Computed values

Formula  Space group  Case  lab value  Method  Average volume per atom [Å³/atom]
La2O2Te  I4/mmm  -  volume 22.13 Å³/atom (diffraction)  rev-vdW-DF2  22.1
Pb2GeSn  P3m1  -  -  HSE06 hybrid DFT  35.0
PdCrO4  C2/c  -  -  r2SCAN meta-GGA  14.7
Sr2Zn3Ge  Fmmm  -  -  r2SCAN meta-GGA  24.7
Mn6CoRu  Cmmm  -  -  r2SCAN meta-GGA  13.5
PbB2Te4  I422  -  -  HSE06 hybrid DFT  27.5
Ag2HfSeO6  R3  -  -  HSE06 hybrid DFT  13.2
BaRa2PbF8  P4/mmm  -  -  r2SCAN meta-GGA  20.1
Nb2Co5ZnB2  P4/mbm  -  -  r2SCAN meta-GGA  10.9
YNb3Al8  R3m  -  -  MACE-MPA-0 (machine-learned potential)  17.0
TaW3Co6  P1  -  -  PET-OMat-S (machine-learned potential)  12.8
hafnium ditelluride (HfTe2)  P6_3mc  -  -  r2SCAN+rVV10  31.3
Mo2IrCo  P4/mmm  -  -  r2SCAN meta-GGA  13.8
PbSn2ZnSeS3  Cm  -  -  r2SCAN meta-GGA  26.2
CaMg5Sb4  P-3m1  -  -  r2SCAN meta-GGA  27.4
Ta2SnSe4  Imm2  (100) biaxial strain, ε = +2.4%  -  SevenNet-0 (machine-learned potential)  25.2
La2NiGe2  C2/m  -  -  r2SCAN meta-GGA  23.0
Cd5BeS3Te3  Cm  -  -  DFT (PBEsol)  26.7
Fe8Ga  I4/mmm  -  -  r2SCAN meta-GGA  11.9
Sr3La3P3TeSe2  Cm  -  -  MS0  30.6
LiScPuCl6  P-31c  -  -  r2SCAN+rVV10  24.6
Li2SrO2  P-3m1  -  -  r2SCAN meta-GGA  12.0
Ba2Mn2S5  P4/mmm  -  -  r2SCAN meta-GGA  24.1
ordered Sr0.5Ca0.5GaN  P4mm  -  -  r2SCAN meta-GGA  17.3